Computed values

When CuScO2 (3-layer polytype, R-3m) is measured, the optical gap is 3.88 eV (powder, UV-vis absorption spectra). When 2H-CuScO2 is calculated with r2SCAN meta-GGA, the computed smallest direct gap is 2.643 eV. When Cr1 F6 Rb2 V1 [I4/mmm, no. 139] is calculated with r2SCAN+U, the density is 4.29 g/cm³. When Ag1 Ba1 P1 [P63/mmc, no. 194] is calculated with r2SCAN+rVV10, the mean electron effective mass is 0.52 m_e. When C1 S2 Ta2 [P63/mmc, no. 194] is calculated with r2SCAN+rVV10, the density is 8.80 g/cm³, the energy above competing phases is 252 meV/atom, the cohesive energy is 6.89 eV/atom and the states at Fermi level is 0.22 per eV per atom. We ran DFT (PBE) on Li3 Si1 [Pm-3m, no. 221] and found that its volume is 15.7 Å³/atom. We ran r2SCAN meta-GGA on D03 TbMg3 and found that its density is 3.96 g/cm³, its energy above competing phases is -21 meV/atom and its states at Fermi level is 0.46 per eV per atom. When matlockite-type BaFI [P4/nmm, no. 129] is calculated with DFT (PBEsol), the mean electron effective mass is 0.47 m_e. We ran r2SCAN meta-GGA on Be1 Ni2 Zr1 [Pnma, no. 62] and found that its density is 7.27 g/cm³, its energy above competing phases is 2 meV/atom, its cohesive energy is 5.16 eV/atom and its states at Fermi level is 0.48 per eV per atom.